At the a Pourbaix diagram (r²SCAN, with tabulated energies of ions and oxides) level, C15 CaNi2 in Fd-3m (pH: 14) shows an energy above the Pourbaix hull at pH = 14 and E = 0 V of 1.38 eV per atom, a fraction of non-O, non-H atoms dissolved or released as gas at pH 14 and 0 V of 33 % and a PBR based on oxygen-containing solid products (pH 14, 0 V) of 0.0.